Computed values

Calculations on CaPtGe2 [Immm] with r2SCAN yield a volume of 19.7 Å³ per atom.

Experimentally, C18H16B2F8N4 (P-1) has a volume of 10.11 Å³/atom (180 K, diffraction). With r2SCAN+rVV10, we obtain for C₁₈H₁₆B₂F₈N₄ [P-1] a volume of 9.3 Å³ per atom.

Calculations on LiAuGe₂ [P-6m2] with r2SCAN yield a volume of 33.2 Å³ per atom.

With r2SCAN, we obtain for AlSnS₂ [R-3m] a volume of 21.1 Å³ per atom.

Calculations on AsSeCl [P21/m] with vdW-DF3-opt2 yield a volume of 24.4 Å³ per atom.

When BN (P63/mmc) is measured, the volume is 9.04 Å³/atom (diffraction). Calculations on h-BN [P63/mmc] with GFN1-xTB (tight binding) yield a volume of 9.3 Å³ per atom.

Calculations on Pb₃SnSeTe₂S [Pmm2] with PBEsol yield a volume of 29.7 Å³ per atom.

Calculations on Sr₂YBiSe₅ [C2/m] with r2SCAN yield a volume of 31.8 Å³ per atom.